Computed values

## BaUCl$_{6}$ in R$\bar{3}$
r²SCAN+U results
atomic volume: 34.0 Å3/atom

## ScFeOs$_{2}$ in Fm$\bar{3}$m
r²SCAN results
atomic volume: 14.8 Å3/atom

## K$_{2}$ThCu$_{2}$S$_{4}$ in C2/m, pressure: 6 GPa
r²SCAN results
atomic volume: 20.8 Å3/atom

## Hg6SSe2Te3 in Pmm2
DFT-LDA results
atomic volume: 30.4 Å3/atom

## Cs$_{2}$GeCl$_{6}$ in Fm$\bar{3}$m
r²SCAN results
atomic volume: 30.7 Å3/atom
lab value: volume 29.56 Å³/atom (diffraction)

## FeGa$_{2}$Se$_{4}$ in I$\bar{4}$
GGA-PBEsol results
atomic volume: 23.3 Å3/atom

## sillimanite (Al2SiO5) in Pnma
GGA-PBEsol results
atomic volume: 10.5 Å3/atom
lab value: volume 10.38 Å³/atom (298 K, diffraction)

## Mo$_{3}$Se$_{2}$S$_{2}$ in C2/m
r²SCAN results
atomic volume: 17.7 Å3/atom

## Ba$_{8}$Rh$_{3}$RuO$_{16}$ in I4/mmm
r²SCAN results
atomic volume: 15.3 Å3/atom

## YPtSi2 in Immm
r²SCAN results
atomic volume: 18.0 Å3/atom

## Ti$_{5}$PdZn$_{2}$ in I4/mmm
r²SCAN results
atomic volume: 15.9 Å3/atom

## In$_{3}$GaP$_{4}$ in P$\bar{4}$3m
r²SCAN results
atomic volume: 24.3 Å3/atom

## Ba2PdSe in R-3m
rMS-RPBEl results
atomic volume: 36.9 Å3/atom

## SrCd$_{4}$Ge$_{3}$ in P4/mmm
r²SCAN results
remark: doubtful
atomic volume: 23.7 Å3/atom

## Rh$_{2}$ZnAl in Fm$\bar{3}$m, +1% [001] uniaxial strain
SOGGA11 results
atomic volume: 13.7 Å3/atom

## Mg$_{2}$LaAg$_{2}$ in I4/mmm
HSE results
atomic volume: 24.2 Å3/atom